DFT results

We ran r²SCAN on BaPdF4 in I4/mcm and found that its isochoric heat capacity (50 K) is 39.6 J/(mol K), its isochoric heat capacity (100 K) is 78.0 J/(mol K), its isochoric heat capacity (200 K) is 116.4 J/(mol K), its isochoric heat capacity (298 K) is 131.4 J/(mol K), its isochoric heat capacity (600 K) is 144.6 J/(mol K) and its isochoric heat capacity (1000 K) is 147.6 J/(mol K).

When Nd2Co(SO4)2(TeO3)2 in P-1 is calculated with r2SCAN+U, the vibrational entropy (50 K) is 42 J/(mol K), the vibrational entropy (100 K) is 132 J/(mol K), the vibrational entropy (200 K) is 300 J/(mol K), the vibrational entropy (298 K) is 435 J/(mol K), the vibrational entropy (600 K) is 731 J/(mol K) and the vibrational entropy (1000 K) is 979 J/(mol K).

When Sc4Sb3Se in Cmmm is calculated with r²SCAN, the energy above hull is 15 meV/atom, the cohesive energy is 4.58 eV/atom, the states at Fermi level is 0.29 per eV per atom, the unenhanced Sommerfeld coefficient is 5.44 mJ/(mol K²), the density is 5.35 g/cm³ and the formation energy with spin-orbit coupling is -1.293 eV/atom.

When inverse spinel copper cobaltite (CuCo2O4) in Imma is calculated with r2SCAN+U, the isochoric heat capacity (50 K) is 9.8 J/(mol K), the isochoric heat capacity (100 K) is 38.5 J/(mol K), the isochoric heat capacity (200 K) is 94.5 J/(mol K), the isochoric heat capacity (298 K) is 127.4 J/(mol K), the isochoric heat capacity (600 K) is 160.3 J/(mol K) and the isochoric heat capacity (1000 K) is 169.4 J/(mol K).

When Hg3Te2Br2 in I213 is calculated with r2SCAN+rVV10, the isochoric heat capacity (50 K) is 114.1 J/(mol K), the isochoric heat capacity (100 K) is 151.9 J/(mol K), the isochoric heat capacity (200 K) is 168.0 J/(mol K), the isochoric heat capacity (298 K) is 171.5 J/(mol K), the isochoric heat capacity (600 K) is 173.6 J/(mol K) and the isochoric heat capacity (1000 K) is 174.3 J/(mol K).

When the Mo-Rh-Ir compound Mo3Rh2Ir3 in Immm is calculated with r²SCAN, the energy above hull is 63 meV/atom, the cohesive energy is 6.40 eV/atom, the states at Fermi level is 0.68 per eV per atom, the unenhanced Sommerfeld coefficient is 12.88 mJ/(mol K²), the density is 15.33 g/cm³ and the formation energy with spin-orbit coupling is -0.259 eV/atom.

We ran r²SCAN on the Ti-Mn-Ga compound TiMnGa5 in P4/mmm and found that its energy above hull is 63 meV/atom, its cohesive energy is 3.40 eV/atom, its states at Fermi level is 0.39 per eV per atom, its unenhanced Sommerfeld coefficient is 6.44 mJ/(mol K²) and its density is 6.84 g/cm³.

When the Ru-Rh-Ga compound RuRhGa2 in P4/mmm is calculated with PET-OMAD-S (machine-learned potential), the entropy at 298.15 K is 126.40 J/(mol K).

When calcium silver ruthenium oxide (Ca2AgRuO6) in R3 is calculated with r²SCAN, the vibrational entropy (50 K) is 15 J/(mol K), the vibrational entropy (100 K) is 54 J/(mol K), the vibrational entropy (200 K) is 142 J/(mol K), the vibrational entropy (298 K) is 216 J/(mol K), the vibrational entropy (600 K) is 371 J/(mol K) and the vibrational entropy (1000 K) is 494 J/(mol K).

We ran r²SCAN on CaNiPdP2 in I-4m2 and found that its energy above hull is 49 meV/atom, its cohesive energy is 4.40 eV/atom, its states at Fermi level is 0.41 per eV per atom, its unenhanced Sommerfeld coefficient is 4.85 mJ/(mol K²) and its density is 5.75 g/cm³.

We ran r²SCAN on Fe62B29C9 amorphous alloy (remark: a learned potential made the glass) and found that its vibrational entropy at 300 K is 2.53 k_B per atom and its zero-point energy is 60.8 meV/atom.

We ran PBEsol+DMFT on HfTiCSb in P63mc and found that its electronic heat capacity coefficient γ is 5.620 mJ/(mol K²).

When strontium palladium silicide (SrPd2Si2) in P4/nmm is calculated with r²SCAN, the energy above hull is 30 meV/atom, the cohesive energy is 4.60 eV/atom, the states at Fermi level is 0.44 per eV per atom, the unenhanced Sommerfeld coefficient is 5.15 mJ/(mol K²) and the density is 6.39 g/cm³.

We ran r²SCAN on strontium molybdenum nitride (Sr2Mo2N5) in Pmm2 and found that its energy above hull is 0.0 meV/atom, its cohesive energy is 5.20 eV/atom, its states at Fermi level is 0.28 per eV per atom, its unenhanced Sommerfeld coefficient is 5.94 mJ/(mol K²) and its density is 5.24 g/cm³.

We ran PBEsol+DMFT on hafnium titanium carbide (HfTi2C) in Cmmm and found that its electronic heat capacity coefficient γ is 8.456 mJ/(mol K²).

We ran PBEsol+DMFT on orthorhombic perovskite strontium molybdenum trioxide (SrMoO3) in Imma (+6.75% shear strain between [100] and [001]) and found that its electronic heat capacity coefficient γ is 8.515 mJ/(mol K²). In experiments on SrMoO3 (Imma), the Sommerfeld coefficient is 7.9 mJ/(mol K²) (roughly, from the heat capacity, on single crystals).